First-principles data

- lanthanum actinium silver germanide (LaAcAg₂Ge₂) in P3̄m1: DFT (r2SCAN) ΔHf -0.70 eV per atom
- ZrTiNb2N2 in Pm: hybrid DFT (HSE06) (remark: doubtful: it includes the strain energy of another functional's geometry) ΔHf -1.20 eV per atom
- LaFe10Si2 in Immm: DFT (r2SCAN) ΔHf -0.13 eV per atom
- LaMg₂AsS₅ in P1̄: r2SCAN+rVV10 ΔHf -1.48 eV per atom
- Sr₂OPo in P4/nmm: DFT (r2SCAN) ΔHf -2.40 eV per atom
- potassium rubidium copper carbide (KRbCu₂C₄) in P4/mmm, 1/1 superlattice: PBEsol+D3 ΔHf 0.43 eV per atom
- intermetallic NbNi₂Al₃ in P4/mmm: DFT (PBEsol) ΔHf -0.57 eV per atom
- nickel germanide (Ni₃Ge₄) in C2/m: DFT (r2SCAN) ΔHf -0.19 eV per atom
- C₁₃H₁₆N₂O₂S in P1̄: r2SCAN+rVV10 ΔHf -0.20 eV per atom
- Ni2NbSn in Fm-3m: DFT (r2SCAN) ΔHf -0.19 eV per atom
- C₁₀H₁₀O₅Pb in P1̄: r2SCAN+rVV10 ΔHf -0.50 eV per atom
- Zr₂Te₃F₂ in P1̄: r2SCAN+rVV10 ΔHf -2.11 eV per atom
- thallium manganese chloride (TlMnCl₃) in Pnma: r2SCAN+U ΔHf -1.48 eV per atom
- tantalum gallium boride (Ta₂GaB) in R3m: hybrid DFT (HSE06) ΔHf -0.57 eV per atom
- cubic LiZnSb: DFT (r2SCAN) ΔHf -0.46 eV per atom
- L12 TiRh₃: MS2 ΔHf -0.67 eV per atom
- yttrium iron oxide (Y₃Fe₅O₁₂) in Ia3̄d: vdW-DF2 ΔHf -2.51 eV per atom [experimental value: formation enthalpy = -4980 kJ/mol (cubic garnet, powder, 298 K, oxide melt drop solution calorimetry)]
- osmium boride (OsB) in P6̄m2: DFT (r2SCAN) ΔHf -0.26 eV per atom
- intermetallic TaMo₂ in Fd3̄m: PET-OMat-S (machine-learned potential) ΔHf 0.04 eV per atom
- B2 RhGa: optB86b-vdW ΔHf -0.66 eV per atom [experimental value: formation enthalpy = -146.4 kJ/mol (powder, high-temperature direct synthesis calorimetry)]
- niobium chromium nitride (Nb₅CrN₆) in C2/m: DFT (PBEsol) (remark: not the ground state) ΔHf -1.05 eV per atom
- intermetallic CaMg₂Ru in Cmcm: DFT (PBEsol) ΔHf 0.06 eV per atom
- InBiS2 in P21/m: DFT (r2SCAN) ΔHf -0.56 eV per atom
- Sn₇Ge₂Si₅ in R3m: DFT (r2SCAN) ΔHf 0.13 eV per atom
- chromium iron antimonide (CrFe₃Sb₄) in P3̄m1: DFT (r2SCAN) ΔHf 0.06 eV per atom
- MnRh4Ir in Cmmm: DFT (r2SCAN) ΔHf -0.16 eV per atom
- intermetallic Sc₅In₂ in R3̄m: DFT (r2SCAN) ΔHf -0.34 eV per atom
- intermetallic Y₂Ir₃Al in R3̄m: DFT (r2SCAN) ΔHf -0.98 eV per atom
- lutetium yttrium carbide (Lu₂YC) in Immm: r2SCAN+D4 ΔHf -0.28 eV per atom
- In₃Al₃GaP₂As₅ in Cm: r2SCAN+D3(BJ)-ATM ΔHf -0.48 eV per atom
- LaSbS₃ in Pna2₁: DFT (r2SCAN) ΔHf -1.39 eV per atom
- Nb₂TaVGe₄Sb₄ in I4mm: PET-OMat-S (machine-learned potential) ΔHf -0.25 eV per atom